DFT results

According to r2SCAN, tetragonal Mg2AgAu4Zn (space group P4/mmm) has a mean interband ε″ (800–2500 nm) of 34.
At the r2SCAN level, TbIr2Si2 (space group I4/mmm) shows a CIELAB lightness of 74, a CIELAB a* of 4 and a colour coordinate b* of 3.
According to HSE06, Li4NiMn3(PO4)4 (space group Pm) has a highest Mn on-site moment magnitude within atom-centered spheres of 4.24 Bohr magnetons and a highest Ni on-site moment magnitude within atom-centered spheres of 1.74 Bohr magnetons.
According to r2SCAN + SOC, holes in the valence band of tetragonal Ba3In2O5Te (space group P4/mmm) (remark: The undoped crystal's own electrons and holes change the coefficient by 10 μV/K or more up to 10¹⁹ per cm³ at 300 K, up to 10²⁰ at 600 K and up to 10²⁰ at 900 K, and the second set's often at heavier doping and lower temperature too. Those values, of which some even have their sign reversed, hang on the gap, and on giving electrons and holes the same relaxation time. r2SCAN usually makes a gap too narrow. HSE06 gives these bands a gap of 0.42 eV) has a thermoelectric power (TEP) at 900 K with doping of 1e+18 per cubic centimetre of -62 μV K⁻¹, a thermoelectric power (TEP) at 900 K with doping of 1e+19 per cubic centimetre of -46 μV K⁻¹, a thermoelectric power (TEP) at 900 K with doping of 1e+20 per cubic centimetre of 113 μV K⁻¹ and a thermoelectric power (TEP) at 900 K with doping of 1e+21 per cubic centimetre of 127 μV K⁻¹.
According to r2SCAN with HSE06 band edges, P on Si's site in orthorhombic BeSiN2 (space group Pna21) (remark: further charges may be stable) has a trap level E_t − E_v (+1/-1) of 5.43 eV, a trap depth E_c − E_t (+1/-1) of 1.07 eV, a trap level E_t − E_v (-1/-3) of 6.25 eV and a trap depth E_c − E_t (-1/-3) of 0.25 eV.
At the r2SCAN+U level, a random alloy of La0.875Y0.125VO3 (space group P21/c) shows an average magnitude of the local V spin moment (atomic spheres) of 1.49 Bohr magnetons.
According to r2SCAN, rhombohedral In3Al2N2Sb3 (space group R3m) has a mean atomic volume of 24.3 Å3/atom.
According to r2SCAN+U+rVV10, monoclinic CsCoScCl6 (space group C2) has a local magnetic moment on Co of 2.68 Bohr magnetons.
According to r2SCAN, Zr0.5Hf0.35Al0.15OxNy glass (N/(N+O) = 0.16) (remark: a learned potential made the glass) has a static dielectric constant of 21.973.
At the r2SCAN+rVV10 with HSE06 band edges level, an oxygen monovacancy (V_O) in ilmenite TiSnO3 (in the growth that favours it most) (remark: further charges may be stable) shows a ΔH_f (E_F = E_VBM + E_g/2) of 2.30 eV.
According to r2SCAN, cubic Mg7Ti (space group Fm-3m) has a modulus of rigidity (G) of 22.3 GPa, a Young's modulus (Y) of 57.3 GPa, a ν of 0.28, a volumetric mass density of 2.08 g cm⁻³, a hydrostatic bulk modulus of 44.4 GPa and an elastic anisotropy (universal index) of 4.3.
According to r2SCAN+rVV10 with HSE06 band edges, a scandium self-interstitial (Sc_i) in monoclinic Sr3ScP3 (space group P21/c) (remark: further charges may be stable) has a ZPL position for hole capture by a center of charge +2 of 1.27 eV, a lattice relaxation energy for hole capture by the +2 charge state of 0.22 eV, a mean phonon energy ħω for hole capture at q = +2 of 35 meV, a lower bound to the Huang-Rhys S factor for hole capture at a centre in charge state +2 of 6.5, a classical barrier for nonradiative hole capture in charge state +2 of 1.23 eV and a vertical emission energy for radiative hole capture by the +2 state of 1.05 eV.
At the r2SCAN level, cubic spinel CdIn2O4 (at 12 GPa) shows a mean atomic volume of 13.1 Å3/atom. In experiments on CdIn2O4 (Fd-3m) at ambient pressure, the volume is 13.75 Å³/atom (diffraction).
According to r2SCAN, AgPtO2 (space group P2/m) (at 300 K) has a median group velocity v_g of the heat carriers in the direction of maximum thermal conductivity of 2.6 km/s and a median heat-carrier lifetime in the most thermally conductive direction of 7.8 ps.
According to r2SCAN+rVV10 shifted to the HSE06 gap, tetragonal Rb2TeCl2F4 (space group I4/mmm) has a photon energy hν at the 1 per micron onset of direct absorption of 3.93 eV, a theoretical excess of the optical onset over the energy gap of 0.00 eV, a photon energy hν at the 10 per micron onset of direct absorption of 3.96 eV, a linear absorption coefficient (direct transitions, 589 nm) of 0.00 per μm and a theoretical maximum power conversion efficiency of a 0.5 μm thick solar cell from direct absorption of 0.1 %.
At the r2SCAN+rVV10 level, monoclinic CuOsCl6 (space group C2/m) shows a hole effective mass along the c axis of 0.85 m₀.